First-principles data

Crystal & Symmetry & Case & Method & Result & lab value \\
\hline
Sr₂CN₂F₂ & P-3m1 & +0.5% uniaxial strain along [1-100] & HSE06 & lowest q = 0 optical phonon frequency ν_opt (minus sign if imaginary) 72.01 1/cm & - \\
ScAlN2 & P4/mmm & at 3 GPa & PBEsol & lowest q = 0 optical phonon frequency ν_opt (minus sign if imaginary) 202.6 1/cm & - \\
Sn2GaO & R3m & - & PBEsol & lowest q = 0 optical phonon frequency ν_opt (minus sign if imaginary) 26.62 1/cm & - \\
AuInPd & R-3m & - & r2SCAN & lowest q = 0 optical phonon frequency ν_opt (minus sign if imaginary) 29.38 1/cm & - \\
MgPd₃Ni₂ & P-3m1 & - & PBEsol & lowest q = 0 optical phonon frequency ν_opt (minus sign if imaginary) 81.53 1/cm & - \\
NbAs₂ & C2/m & - & N12 & lowest q = 0 optical phonon frequency ν_opt (minus sign if imaginary) 136.7 1/cm & - \\
CrGa2S4 & P-3m1 & +0.75% biaxial strain in the (0001) plane & r2SCAN+rVV10 & lowest q = 0 optical phonon frequency ν_opt (minus sign if imaginary) -258.1 1/cm & - \\
PoTeSe₄ & P2/m & - & rVV10 & lowest q = 0 optical phonon frequency ν_opt (minus sign if imaginary) 16.93 1/cm & - \\
LaCuGe & P-6m2 & - & PBEsol+SOC & lowest q = 0 optical phonon frequency ν_opt (minus sign if imaginary) 101.2 1/cm & - \\
La₂TeH₄ & R-3m & - & PBEsol & lowest q = 0 optical phonon frequency ν_opt (minus sign if imaginary) 82.71 1/cm & - \\
BaMnPF & P4/nmm & - & HISS & lowest q = 0 optical phonon frequency ν_opt (minus sign if imaginary) 66.82 1/cm & - \\
Mg₃CdSSeTe₂ & Cm & at 2 GPa & r2SCAN & lowest q = 0 optical phonon frequency ν_opt (minus sign if imaginary) 53.87 1/cm; average ε∞ 5.053; mean long-wavelength refractive index 2.248 & - \\
LaNiIn₃ & I-4m2 & - & SevenNet-l3i5 (machine-learned potential) & lowest q = 0 optical phonon frequency ν_opt (minus sign if imaginary) -65.84 1/cm & - \\
SnSi₅ & I-4m2 & - & r2SCAN & lowest q = 0 optical phonon frequency ν_opt (minus sign if imaginary) 92.63 1/cm; mean κ_lat (T = 300 K) 49.29 W/m·K; in-plane (⊥ c) lattice thermal conductivity at 300 K 57.43 W/m·K; orientation-averaged phonon thermal conductivity at 300 K for isotopically pure material 53.94 W/m·K & - \\
GaS & R-3m & -1% uniaxial strain along [0001] & r2SCAN+D3(BJ) & lowest q = 0 optical phonon frequency ν_opt (minus sign if imaginary) 82.32 1/cm; mean κ_lat (T = 300 K) 23.06 W/m·K; in-plane (⊥ c) lattice thermal conductivity at 300 K 32.97 W/m·K; c-axis κ_lat at 300 K 3.240 W/m·K; orientation-averaged phonon thermal conductivity at 300 K for isotopically pure material 24.31 W/m·K & unstrained GaS (P63/mmc): thermal conductivity = 10 W/(m K) (single crystal, in the basal plane, 295 K, steady-state heat flow) \\
AlNbO₄ & I4₁md & +0.75% shear strain between [001] and [100] & r2SCAN & lowest q = 0 optical phonon frequency ν_opt (minus sign if imaginary) 76.78 1/cm & - \\